Simulation summary

| crystal | space group | system | theory | volume [Å³/atom] | lab value |
|---|---|---|---|---|---|
| Ti₂Ta₂Ru₂Co₃Ni₃ | Cm, No. 8 | - | r²SCAN | 13.0 | - |
| Al₂Ti₂O₇ | C2/c, No. 15 | +1.5% axial strain in the [001] direction | GGA-PBEsol | 12.0 | - |
| GeSbS₃ | R3̄, No. 148 | - | optPBE-vdW | 25.1 | - |
| KY₂CuS₄ | Cmcm, No. 63 | - | r²SCAN | 22.7 | volume = 22.50 Å³/atom (diffraction) |